DFT results

[r²SCAN+rVV10] beta-GaSe (remark: without LO-TO splitting): maximum zone-center phonon frequency (no LO-TO splitting) = 310 cm^-1; vs experimental value: highest zone-centre phonon = 306.4 cm⁻¹ (hexagonal layered (beta), single crystal, Raman scattering)
[r²SCAN+rVV10] Ge7Si [P-43m] (remark: without LO-TO splitting): maximum zone-center phonon frequency (no LO-TO splitting) = 390 cm^-1
[r2SCAN] K2AgAuO4 [Immm] (remark: without LO-TO splitting): maximum zone-center phonon frequency (no LO-TO splitting) = 602 cm^-1
[r²SCAN+rVV10] BaThO3 [Imma] (remark: without LO-TO splitting): maximum zone-center phonon frequency (no LO-TO splitting) = 699 cm^-1
[r2SCAN] fluorite-type LaH2 [Fm-3m], under biaxial strain of +0.5% in the (001) plane (remark: without LO-TO splitting): maximum zone-center phonon frequency (no LO-TO splitting) = 958 cm^-1
[PET-MAD-S 1.6 (machine-learned potential)] VWCP [R3m] (remark: without LO-TO splitting): maximum zone-center phonon frequency (no LO-TO splitting) = 654 cm^-1
[LDA] B2 MgLa (remark: without LO-TO splitting): maximum zone-center phonon frequency (no LO-TO splitting) = 208 cm^-1
[rSCAN] HfPtSi [F-43m] (remark: without LO-TO splitting): maximum zone-center phonon frequency (no LO-TO splitting) = 262 cm^-1
[PBEsol] AlPS4 [I-4] (remark: without LO-TO splitting): maximum zone-center phonon frequency (no LO-TO splitting) = 542 cm^-1
[AM05] fluorite-type PtAl2 [Fm-3m], at 4.5 GPa (remark: without LO-TO splitting): maximum zone-center phonon frequency (no LO-TO splitting) = 321 cm^-1
[r²SCAN+rVV10] CdI2 [R-3m] (remark: without LO-TO splitting): maximum zone-center phonon frequency (no LO-TO splitting) = 150 cm^-1
[PBEsol] ZrPt2Si2 [I4/mmm] (remark: without LO-TO splitting): maximum zone-center phonon frequency (no LO-TO splitting) = 548 cm^-1
[EAM (force field)] W2Mo [I4/mmm] (remark: without LO-TO splitting): maximum zone-center phonon frequency (no LO-TO splitting) = 234 cm^-1
[r²SCAN+rVV10] UB2O6 [C2] (remark: without LO-TO splitting): maximum zone-center phonon frequency (no LO-TO splitting) = 1466 cm^-1
[PBEsol] GaAl2P2As [I-4m2] (remark: without LO-TO splitting): maximum zone-center phonon frequency (no LO-TO splitting) = 437 cm^-1
[PET-OMat-S (machine-learned potential)] W2N [I4_1/amd], same cell size and shape as Ti2N (remark: without LO-TO splitting): maximum zone-center phonon frequency (no LO-TO splitting) = 579 cm^-1